DFT results

When triclinic C17H8F3N5 in P-1, no. 2 is calculated with hybrid DFT (HSE06), the theoretical least direct gap is 1.53 eV and the theoretical band gap with spin-orbit coupling is 1.53 eV. We ran r2SCAN0 on pyrophanite (MnTiO3) in R-3 (on the r2SCAN+U structure) and found that its theoretical least direct gap is 4.78 eV. When Li2EuGeSe4 in I-42m is calculated with hybrid DFT (HSE06), the theoretical least direct gap is 1.87 eV. When monoclinic K2Tl3Cl5 in C2/m, no. 12 is calculated with r2SCAN+rVV10, the theoretical least direct gap is 2.79 eV and the theoretical band gap with spin-orbit coupling is 2.59 eV. When monoclinic CeTaO4 in P21/c is calculated with hybrid DFT (HSE06), the theoretical least direct gap is 2.75 eV. We ran hybrid DFT (HSE06) on orthorhombic MnC2O4·3H2O in Pcca, no. 54 and found that its theoretical least direct gap is 4.27 eV. We ran hybrid DFT (HSE06) on monoclinic SnPO4 in C2/m, no. 12 and found that its theoretical least direct gap is 4.84 eV, its theoretical band gap with spin-orbit coupling is 4.54 eV and its theoretical least direct gap with spin-orbit coupling is 4.82 eV. We ran hybrid DFT (HSE06) on monoclinic (H3O)ClO4 in P21/c, no. 14 and found that its theoretical least direct gap is 7.95 eV and its theoretical band gap with spin-orbit coupling is 7.95 eV. We ran hybrid DFT (HSE06) on orthorhombic K2CaZnP2 in Ibam, no. 72 and found that its theoretical least direct gap is 2.33 eV and its theoretical band gap with spin-orbit coupling is 1.97 eV. When trigonal K3CdPu2O9 in P-3m1, no. 164 is calculated with hybrid DFT (HSE06), the theoretical least direct gap is 2.43 eV. We ran hybrid DFT (HSE06) on monoclinic SrCo2(HAsO4)(AsO4)(OH)·H2O in P21/c, no. 14 and found that its theoretical least direct gap is 4.24 eV. When tetragonal TlCuCd2Sb2Se2S4 in I-42m, no. 121 is calculated with hybrid DFT (HSE06), the theoretical least direct gap is 2.06 eV. We ran hybrid DFT (HSE06) on 1T-VCl2 and found that its theoretical least direct gap is 4.35 eV. When triclinic C30H32N6O2 in P-1, no. 2 is calculated with hybrid DFT (HSE06), the theoretical least direct gap is 3.90 eV and the theoretical band gap with spin-orbit coupling is 3.83 eV. We ran hybrid DFT (HSE06) on K3Nd2AcTe6 in C2/m (remark: 4f levels left out) and found that its theoretical least direct gap is 2.54 eV, its theoretical band gap with spin-orbit coupling is 1.80 eV and its theoretical least direct gap with spin-orbit coupling is 2.41 eV. When orthorhombic Co2Te3O7(SeO3) in Pnma, no. 62 is calculated with hybrid DFT (HSE06), the theoretical least direct gap is 3.79 eV and the theoretical band gap with spin-orbit coupling is 3.69 eV. We ran hybrid DFT (HSE06) on hexagonal K3LuSi2O7 in P63/mmc, no. 194 and found that its theoretical least direct gap is 5.21 eV and its theoretical band gap with spin-orbit coupling is 5.21 eV. We ran r2SCANh on orthorhombic NaUTaO6 in Pnma, no. 62 and found that its theoretical least direct gap is 3.05 eV, its theoretical band gap with spin-orbit coupling is 2.82 eV, its density is 5.82 g/cm³ and its energy above competing phases is 99 meV/atom. We ran r2SCAN+rVV10 on triclinic C13H11NO4 in P-1, no. 2 and found that its theoretical least direct gap is 2.33 eV. We ran hybrid DFT (HSE06) on rhombohedral Ag4CuBr5 in R3m, no. 160 and found that its theoretical least direct gap is 2.00 eV. When rhombohedral CuInS2 in R3m, no. 160 is calculated with hybrid DFT (HSE06), the theoretical least direct gap is 1.19 eV and the theoretical band gap with spin-orbit coupling is 1.07 eV. In experiments on CuInS2 (I-42d), the band gap is 1.5 eV (optical absorption and thermoreflectance). In experiments on CuInS2 (chalcopyrite, I-42d), the band gap is 1.54 eV. When monoclinic Ba4CuNiTi2O12 in Cm, no. 8 is calculated with hybrid DFT (HSE06), the theoretical least direct gap is 1.95 eV. We ran hybrid DFT (HSE06) on cubic YbCu3Fe4O12 in Im-3, no. 204 and found that its theoretical least direct gap is 2.04 eV. We ran hybrid DFT (HSE06) on orthorhombic TiS3 in Cmcm, no. 63 and found that its theoretical least direct gap is 1.00 eV and its theoretical band gap with spin-orbit coupling is 1.00 eV. When TiS3 (P21/m) is measured, the band gap is 0.9 eV (77 K, photocurrent spectroscopy) and the band gap is 1.3 eV. When orthorhombic Cr2NbO6 in Fdd2, no. 43 is calculated with r2SCAN+U, the theoretical least direct gap is 0.23 eV. We ran DFT (r2SCAN) on monoclinic Ca3Ga3As4 in P21/m, no. 11 and found that its theoretical least direct gap is 0.79 eV. We ran hybrid DFT (HSE06) on cubic CaAgSb in F-43m, no. 216 and found that its theoretical least direct gap is 0.90 eV, its theoretical band gap with spin-orbit coupling is 0.36 eV and its theoretical least direct gap with spin-orbit coupling is 0.70 eV. When orthorhombic KLiBeH4 in Pnma, no. 62 is calculated with hybrid DFT (HSE06), the theoretical least direct gap is 5.60 eV. When orthorhombic Cs2UAs2O9 in Pmmn, no. 59 is calculated with hybrid DFT (HSE06), the theoretical least direct gap is 4.69 eV, the theoretical band gap with spin-orbit coupling is 4.42 eV and the theoretical least direct gap with spin-orbit coupling is 4.42 eV. We ran hybrid DFT (HSE06) on triclinic C18H13BF2N2O3 in P-1, no. 2 and found that its theoretical least direct gap is 2.11 eV and its theoretical band gap with spin-orbit coupling is 2.10 eV. We ran hybrid DFT (HSE06) on trigonal KNaReCl6 in P-31c, no. 163 and found that its theoretical least direct gap is 3.17 eV. We ran hybrid DFT (HSE06) on monoclinic Sr2NpPuN4 in P2/m, no. 10 and found that its theoretical least direct gap is 0.79 eV.